First-principles data

According to r2SCAN, VFe2Co in #225 has a cell volume per atom of 12.1 A^3/atom.
According to r2SCAN, LaZnAlGe2 in #156 has a ΔH_f of -0.56 eV per atom.
At the HSE06 + SOC level, AlGeTe in R-3m shows an intrinsic electrical conductivity divided by the relaxation time at 600 K of 3e-05 ×10¹⁸ per Ω m s and an intrinsic electrical conductivity divided by the relaxation time at 900 K of 0.0031 ×10¹⁸ per Ω m s.
At the r2SCAN+rVV10 and r2SCAN level, strontium arsenide (Sr3As2) in #62 shows a strongest IR peak position of 131 cm^-1, an intensity of the strongest IR band of 264 km/mol, a total intensity of the IR-active modes of 1275 km/mol and a maximum polar LO phonon wavenumber of 202 cm^-1.
At the HSE06 level, Cd5Zn19O24 in #25 shows a ΔH_f of -1.41 eV per atom.
At the r2SCAN+U level, manganese chromate (MnCrO4) in #12 shows a CBM effective mass of 4.30 m0.
According to HSE06, La3YAs4 in #65 has a calculated electronic band gap of 0.00 eV.
According to r2SCAN, PbZr3O4F6 in #225 has a ratio of bulk to shear moduli (K/G) of 2.38, a longitudinal sound velocity of 6.39 km/s, a shear wave velocity of 3.31 km/s, an average elastic wave velocity v_m of 3.71 km/s, a Θ_D of 486 K and a lower limit of lattice thermal conductivity of 1.4 W/m-K.
According to r2SCAN+rVV10, Sn(100)/Mo-terminated tungsten carbide-type MoC(0001) has an interfacial cleavage energy of 3.17 J m-2, an adhesion energy W_ad (capped at twice the metal's surface energy) of 1.19 J m-2, a contact angle of 0 ° and an interlayer distance at the interface of 2.35 Å.
According to r2SCAN, Mo5Mn5Si6 in #38 has a nearest-neighbour Mn–Mn distance of 2.43 Å, a distance between the nearest manganese and silicon atoms of 2.46 Å and a distance between the nearest molybdenum and silicon atoms of 2.46 Å.
At the r2SCAN level, Li4HfS4 in #62 shows an elastic shear modulus of 14 GPa and a tensile modulus of 38 GPa.
According to PBEsol, neutral Y on the Al site (Y_Al) in Y3PdNiCuAl3 in #143 (27-site supercell) has a density of states within about 0.4 eV of the Fermi energy of 0.647 states/eV per atom.
At the HSE06 level, a neutral Sr-on-Ca antisite in Sr2Ca6IrPd in Fm-3m (40-atom cell, from the pure elements) (remark: doubtful: it includes the strain energy of another functional's geometry) shows a defect formation enthalpy ΔH_f of 0.18 eV.
At the r2SCAN level, CaY2HfSe6 in C2/c shows a ΔH_f of -2.02 eV per atom.
According to HSE06, lanthanum gallium garnet (La3Ga5O12) in #230 has a calculated direct band gap of 4.77 eV, a calculated E_g^SOC of 4.76 eV, a mass per unit volume of 6.28 g/cm^3 and a ΔE vs. competing phases of -10 meV atom⁻¹.
At the rVV10 level, CClN in #59 (3 GPa) shows a cell volume per atom of 16.2 A^3/atom. Measurements on CClN (Pmmn) at ambient pressure find a volume of 21.63 Å³/atom (diffraction).
According to r2SCAN + SOC, conduction-band electrons in MgGaAlTe4 in #82 has a maximum PF/τ at 300 K of 4.5 ×10¹⁰ W/(m K² s), a maximum PF/τ at 600 K of 14 ×10¹⁰ W/(m K² s) and a maximum PF/τ at 900 K of 22 ×10¹⁰ W/(m K² s).
At the r2SCAN+rVV10 level, Mg2HgZn2Se5 in #119 (T/K = 300) shows a median speed of heat-carrying phonons along the highest-κ direction of 1.5 km/s and a median τ of heat-carrying phonons along the κ_max direction of 7.6 ps.
According to r2SCAN shifted to the HSE06 gap + SOC, Cs3BiPa2O9 in #164 has a calculated absorption onset relative to the band gap of 0.38 eV, a direct absorption edge (α = 10 μm⁻¹) of 2.71 eV, an α_dir(589 nm) of 0.00 per μm and a maximum theoretical PV efficiency for a 0.5-micrometer-thick absorber (direct absorption only) of 8.2 %.
According to r2SCAN, barium selenite (BaSeO3) in #9 has a ΔH_f of -1.99 eV per atom. Experiment gives BaSeO3 (P21/m) a formation enthalpy of -1041 kJ/mol.
According to r2SCAN, a (110)-oriented pyrochlore yttrium hafnate surface (terminated by half a layer of O, with half a layer of YHf, half a layer of O and YHfO3 beneath, from the bulk band edges) has a CBM depth below vacuum of 2.15 eV.
At the r2SCAN level, Fe3Ni2Pd2 in #65 shows a magnitude of e²qQ/h at the Pd site of 57.5 MHz and a frequency of the uppermost Pd NQR line of 17.1 MHz.
According to r2SCAN, NdCo12B6 in #166 has an elastic shear modulus of 122 GPa and a tensile modulus of 307 GPa.
According to PBEsol, In2GaAlAs4 in #156 has a lowest optical phonon frequency at Γ (imaginary shown as negative) of 36.15 cm^-1.
At the optPBE-vdW level, Pt2RhAl in #123 shows a density of states within about 0.2 eV of the Fermi energy of 0.734 states/eV per atom and a mean Fermi velocity ⟨v_F⟩ of 4.665 10⁵ m/s.
At the LDA level, MgZn4Se5 in #166 shows a ΔH_f of -0.59 eV per atom.
According to r2SCAN, TaAgAl in #11 has an imaginary part of the dielectric constant due to interband transitions at 0.5 eV of 36, an imaginary part of the dielectric constant due to interband transitions at 0.75 eV of 27, an imaginary part of the dielectric constant due to interband transitions at 1 eV of 21, an imaginary part of the dielectric constant due to interband transitions at 1.25 eV of 20, an imaginary part of the dielectric constant due to interband transitions at 1.5 eV of 20 and an imaginary part of the dielectric constant due to interband transitions at 2 eV of 24.
According to r2SCAN+rVV10, Na3MnPu2Te6 in #12 has a cell volume per atom of 30.6 A^3/atom.
At the HSE06 level, the (110) surface of TiV2Ru in F-43m (10.6 Å film) shows a density of states within about 0.2 eV of the Fermi energy of 0.839 states/eV per atom.
According to r2SCAN, MgNi2Zn2 in #127 has an unscreened Drude ħω_p of 5.19 eV, a minimum unscreened plasma energy over polarizations of 4.43 eV, a lowest plasmon energy of 14.28 eV, a negative of the ratio of the real to the imaginary part of the permittivity at 633 nm of 0.30, a solar-weighted absorptance of an optically thick sample of 39 % and a visible transmittance T_vis at a film thickness of 10 nm of 35 %.
At the r2SCAN level, chalcopyrite zinc tin phosphide in #122 shows a mass per unit volume of 4.52 g/cm^3, a ΔE vs. competing phases of -26 meV atom⁻¹ and an E_coh per atom of 3.15 eV per atom. Measurements on it find a density of 4.53 g/cm³ (chalcopyrite, from lattice constants).
At the r2SCAN+U level, a (11-1)-oriented Ca2NbMoO6 surface in #12 (O-terminated, with NbMoO2 beneath, from the bulk band edges) shows a VBM depth below vacuum of 4.31 eV.